Computed values

compound  symmetry  system  method  remark  result  experiment
film of monoclinic MgGeO3(11-1) on monoclinic PbTi3O7(001)  -  -  r2SCAN+rVV10 with HSE06 band edges  -  valence offset (film less substrate) -1.17 eV; conduction offset (film less substrate) 0.133 eV  -
Al1 C1 Ta3(1 3 1)  Cmcm, orthorhombic  -  r²SCAN  -  surface energy 2.75 J/m²  -
C8H10Cu2F4N4O2  P21/c, monoclinic  -  r2SCAN+rVV10  -  calculated least direct gap 1.37 eV  -
fcc palladium  -  -  r²SCAN  -  isotropic shear modulus 57.7 GPa; isotropic Young's modulus 157 GPa; isotropic Poisson's ratio 0.358; elastic constant C11 235 GPa; elastic constant C12 159 GPa; elastic constant C13 159 GPa  shear modulus 43.6 GPa (fcc, 298 K, annealed), Young's modulus 121 GPa (isotropic mean value), Poisson's ratio 0.39 (296 K, annealed), C11 224.5 GPa (single crystal), C12 176 GPa (fcc, 298 K)
Y40O60 glass  -  C in an interstitial position (C_i)  HSE  this method missed its lab check; a learned potential made the glass  standard deviation over sites of the vertical level above valence band (charge -1 to 0) 0.13 eV; standard deviation over sites of the vertical level above valence band (charge -1 to -2) 0.30 eV; standard deviation over sites of the vertical level above valence band (charge -2 to -1) 0.19 eV; standard deviation over sites of the vertical level above valence band (charge -3 to -2) 0.31 eV; standard deviation over sites of the vertical level above valence band (charge -3 to -4) 0.43 eV; standard deviation over sites of the vertical level above valence band (charge -4 to -3) 0.33 eV  -
Au3 Si1 Y2  Pmm2, orthorhombic  -  r²SCAN  -  volume 20.9 Å³ per atom  -
HfZr2N3  P21/m  -  r²SCAN  -  volume 11.9 Å³ per atom  -
Fe9Co7  Pm-3m  (111) surface, ending in 4 Fe over 4 Co  r²SCAN  -  work function 4.11 eV  -
Ti2ZnN  Cmcm  neutral Zn vacancy, Zn-rich  r²SCAN  -  formation energy 2.22 eV  -
Ce2 O1 Sc2 Si2  I4/mmm, tetragonal  -  r²SCAN  -  site moments (Ce) 1.13 μB; site moments (Si) -0.05 μB  -
Pt3 Ru3 Ta2  Pmmm, orthorhombic  -  r²SCAN  -  absorption of a small sphere in water (400 to 700 nm) 6.6 μm²/μm³; absorption of a small sphere in water (700 to 1350 nm) 3.3 μm²/μm³  -
chalcopyrite-type BeSiP2  -  -  HSE  -  calculated least direct gap 1.85 eV; density 2.48 g/cm³; energy above competing phases -148 meV/atom  -
bixbyite diindium trioxide  Ia-3, cubic  S atom occupying an O lattice site (S_O), under the most favorable growth conditions for the defect  r2SCAN with HSE06 band edges  further charges may be stable  formation energy with Fermi level at valence band top (charge +4) -3.42 eV  -
Cr3 Ir4 V1  I4/mmm, tetragonal  -  r²SCAN  -  Curie Weiss temperature -930 K  -
caesium silver antimony chloride double perovskite  Fm-3m, cubic  -  r2SCAN+rVV10  -  volume 29.9 Å³ per atom  volume 30.32 Å³/atom (213 K, diffraction)
Ba2 Cu2 F12 Ni1  P-1, triclinic  calculated at 300 K  r2SCAN+U  -  cubic forces at classical thermal displacements percent of harmonic 20; four phonon percent of heat carrying phonons scattering 10; tunnelling percent of conductivity 16  -
Co1 Mn2 O9 Sr3  C2/m, monoclinic  -  r2SCAN+U  -  width of hyperbolic range 0.00 eV; mean interband ε2 from 800 to 2500 nm 1.5  -
C5H7Br2ClN2O  P21/c  -  r2SCAN+rVV10  -  hole mass (along a) 1.4 m_e; hole mass (normal to the ab plane) 2.2 m_e; hole mass (along b) 47 m_e  -
Ag1 Al2 Li1 Se4  I-4, tetragonal  -  r²SCAN  -  lattice thermal conductivity in its best direction at 300 K by the Boltzmann equation in r2SCAN 2.48 W/(m K)  -
Ac1 Ag1 Mg2  Cmcm, orthorhombic  -  r²SCAN  -  absorption of a small sphere in water (400 to 700 nm) 17 μm²/μm³; absorption of a small sphere in water (700 to 1350 nm) 4.4 μm²/μm³  -
La5 Sb4 Te1(1 0 5)  Immm, orthorhombic  -  r²SCAN  -  surface energy 0.53 J/m²  -
Ga1 Mg3  P63/mmc, hexagonal  -  r²SCAN  -  absorption of a small sphere in water (400 to 700 nm) 6.4 μm²/μm³; absorption of a small sphere in water (700 to 1350 nm) 2.3 μm²/μm³  -
BaW16O42(P2O7)2  C2/m  -  r2SCAN+U  -  interband ε2 (0.5 eV) 6.8; interband ε2 (0.75 eV) 8.3; interband ε2 (1 eV) 10; interband ε2 (1.25 eV) 8.4; interband ε2 (1.5 eV) 1.5; interband ε2 (2 eV) 0.15  -
C3 Nb2 V1 W1  R3m, rhombohedral  neutral vanadium vacancy defect (Va_V), 28 atoms/cell  HSE03  -  density of states within about 0.4 eV of the Fermi level 0.366 states/eV per atom  -
Mg2MnTiN4  P2/m  -  r²SCAN  -  distance to the next valence band of its spin 0.00 eV  -
As1 Eu1 F1 Zn1  P4/nmm, tetragonal  -  r²SCAN  -  field gradient Vzz (Eu) 4.49 ×10²¹ V/m²; field gradient's asymmetry (Eu) 0.01; quadrupole coupling size (Eu) 98.0 MHz; highest NQR line (Eu) 29.4 MHz; field gradient Vzz (Zn) -1.05 ×10²¹ V/m²; field gradient's asymmetry (Zn) 0.01  -
ordered K0.5Na2.5P  Immm, orthorhombic  -  r2SCAN+rVV10 shifted to the HSE06 gap  -  calculated onset above band gap 0.11 eV; onset of direct absorption at 10 per μm 1.70 eV; direct absorption at 589 nm 18 per μm; efficiency of an ideal solar cell 0.5 μm thick by direct absorption 13.6 %  -
Ag1 Np3 Rb2 S8  P1, triclinic  -  r2SCAN+rVV10  -  energy above hull 113 meV/atom; cohesive energy 4.64 eV/atom; density 4.90 g/cm³  -
In2 Se3 Sn1  P21/m, monoclinic  -  r2SCAN+rVV10 shifted to the HSE06 gap  -  calculated onset above band gap 0.12 eV; onset of direct absorption at 10 per μm 1.44 eV; direct absorption at 589 nm 24 per μm; efficiency of an ideal solar cell 0.5 μm thick by direct absorption 24.4 %  -
alpha-phosphorus(V) nitride  C2/c, monoclinic  S atom occupying a N lattice site (S_N), Wyck. 4a, frac. coords. 0 0 0  HSE  -  transition level above valence band (+1/-1) 2.93 eV; transition level below conduction band (+1/-1) 2.13 eV; transition level above valence band (-1/-3) 3.35 eV; transition level below conduction band (-1/-3) 1.70 eV  -
bilayer with LaOCl on top of GaTe  -  -  r2SCAN+rVV10 with HSE06 band edges  this method failed a lab check: barrier for holes  hole barrier from the lower sheet into the upper 2.45 eV  -
Ir1 Te4 Y5  I4/mmm, tetragonal  -  r2SCAN+rVV10  -  states at the Fermi level 0.51 per eV per atom  -